Computed values

r2SCAN, quasi-harmonic to first order, at constant pressure, with the electrons' part, if any gives Mn7Ni4Al5 (P-43m) a Cp(300 K) from r2SCAN of 378 J/(mol K). r2SCAN, quasi-harmonic to first order, at constant pressure, with the electrons' part, if any gives LiCuAl (P3m1) a Cp(300 K) from r2SCAN of 67.2 J/(mol K). r2SCAN, quasi-harmonic to first order, at constant pressure, with the electrons' part, if any gives Ca₂NiRh₄B₄ (Fmmm) a Cp(300 K) from r2SCAN of 230 J/(mol K). r2SCAN, quasi-harmonic to first order, at constant pressure, with the electrons' part, if any gives La₃Au₃As₄ (I4̄3d) a Cp(300 K) from r2SCAN of 251 J/(mol K). r2SCAN, quasi-harmonic to first order, at constant pressure, with the electrons' part, if any gives Mg₂ZnTe₃ (Cc) a Cp(300 K) from r2SCAN of 142.8 J/(mol K). r2SCAN, quasi-harmonic to first order, at constant pressure, with the electrons' part, if any gives ThB₄O₈ (C2/c) a Cp(300 K) from r2SCAN of 172 J/(mol K). r2SCAN, quasi-harmonic to first order, at constant pressure, with the electrons' part, if any gives Cu3Au-type MnNi₃ a Cp(300 K) from r2SCAN of 94.4 J/(mol K). r2SCAN+rVV10, quasi-harmonic to first order, at constant pressure, with the electrons' part, if any gives anti-Th3P4-type La₄Bi₃ a Cp(300 K) from r2SCAN of 179.2 J/(mol K). r2SCAN, quasi-harmonic to first order, at constant pressure, with the electrons' part, if any gives Ruddlesden-Popper Ba₂ZrO₄ a Cp(300 K) from r2SCAN of 152.6 J/(mol K). r2SCAN, quasi-harmonic to first order, at constant pressure, with the electrons' part, if any gives Ta₃Al₃C (Fd3̄m) a Cp(300 K) from r2SCAN of 149.8 J/(mol K). r2SCAN, quasi-harmonic to first order, at constant pressure, with the electrons' part, if any predicts that Ba₂HfZrO₆ (Fm3̄m) has a Cp(300 K) from r2SCAN of 210 J/(mol K). r2SCAN, quasi-harmonic to first order, at constant pressure, with the electrons' part, if any predicts that beta-Al2TiO5 (Cmcm) has a Cp(300 K) from r2SCAN of 136.8 J/(mol K). In experiments on it, the heat capacity is 130 J/(mol K) (ceramic, 298 K). r2SCAN, quasi-harmonic to first order, at constant pressure, with the electrons' part, if any gives FePt₅ (Cmmm) a Cp(300 K) from r2SCAN of 150.6 J/(mol K). r2SCAN, quasi-harmonic to first order, at constant pressure, with the electrons' part, if any predicts that ZrCoGa (P6̄2m) has a Cp(300 K) from r2SCAN of 72.6 J/(mol K). r2SCAN, quasi-harmonic to first order, at constant pressure, with the electrons' part, if any gives HfZrRh2 (Cmcm) a Cp(300 K) from r2SCAN of 98.4 J/(mol K). r2SCAN, quasi-harmonic to first order, at constant pressure, with the electrons' part, if any predicts that ErNiRh₂B (P4/mmm) has a Cp(300 K) from r2SCAN of 110.5 J/(mol K). r2SCAN, quasi-harmonic to first order, at constant pressure, with the electrons' part, if any predicts that Y₃InN (Pm3̄m) has a Cp(300 K) from r2SCAN of 117.5 J/(mol K). r2SCAN, quasi-harmonic to first order, at constant pressure, with the electrons' part, if any gives Ba₃In₂O₆ (I4/mmm) a Cp(300 K) from r2SCAN of 245 J/(mol K). r2SCAN, quasi-harmonic to first order, at constant pressure, with the electrons' part, if any predicts that GdCo₂ (Fd3̄m) has a Cp(300 K) from r2SCAN of 75.6 J/(mol K). r2SCAN, quasi-harmonic to first order, at constant pressure, with the electrons' part, if any predicts that phosphorus oxynitride (PON) (I4₁/a) has a Cp(300 K) from r2SCAN of 41.7 J/(mol K). r2SCAN, quasi-harmonic to first order, at constant pressure, with the electrons' part, if any predicts that Ti₄SnSi₃ (P2₁/m) has a Cp(300 K) from r2SCAN of 179.2 J/(mol K). r2SCAN+rVV10, quasi-harmonic to first order, at constant pressure, with the electrons' part, if any predicts that Ti₂Ge (P6₃/mmc) has a Cp(300 K) from r2SCAN of 69.9 J/(mol K). r2SCAN, quasi-harmonic to first order, at constant pressure, with the electrons' part, if any gives CuBe₃AlO₅ (P3m1) a Cp(300 K) from r2SCAN of 150 J/(mol K). r2SCAN, quasi-harmonic to first order, at constant pressure, with the electrons' part, if any predicts that Pt2HfO6 (Pnnm) has a Cp(300 K) from r2SCAN of 163.8 J/(mol K). r2SCAN, quasi-harmonic to first order, at constant pressure, with the electrons' part, if any predicts that CaCu₂Si (P6₃/mmc) has a Cp(300 K) from r2SCAN of 95.2 J/(mol K). r2SCAN, quasi-harmonic to first order, at constant pressure, with the electrons' part, if any gives LiLa₂LuSi₂O₈F₂ (P2₁) a Cp(300 K) from r2SCAN of 298 J/(mol K). r2SCAN, quasi-harmonic to first order, at constant pressure, with the electrons' part, if any predicts that orthorhombic-I hafnia (HfO2) (Pbca) has a Cp(300 K) from r2SCAN of 57.3 J/(mol K). In the lab, HfO2 (P21/c) shows a heat capacity of 60.3 J/(mol K) (298.15 K, evaluated compilation). r2SCAN, quasi-harmonic to first order, at constant pressure, with the electrons' part, if any gives BiSc3Te2 (R-3m) a Cp(300 K) from r2SCAN of 148.8 J/(mol K). r2SCAN, quasi-harmonic to first order, at constant pressure, with the electrons' part, if any predicts that lutetium pyrosilicate (Lu2Si2O7) (P2₁/c) has a Cp(300 K) from r2SCAN of 188 J/(mol K). r2SCAN, quasi-harmonic to first order, at constant pressure, with the electrons' part, if any predicts that TiTa₂B₂ (P4/mbm) has a Cp(300 K) from r2SCAN of 101.5 J/(mol K). r2SCAN, quasi-harmonic to first order, at constant pressure, with the electrons' part, if any gives yttrium tetraboride (YB4) (P4/mbm) a Cp(300 K) from r2SCAN of 73.0 J/(mol K). r2SCAN, quasi-harmonic to first order, at constant pressure, with the electrons' part, if any predicts that K₄Si₂₃ clathrate has a Cp(300 K) from r2SCAN of 589 J/(mol K). When K4Si23 (Pm-3n) is measured, the heat capacity is 1159.6 J/(mol K) for K8Si46 (type-I clathrate, 298 K).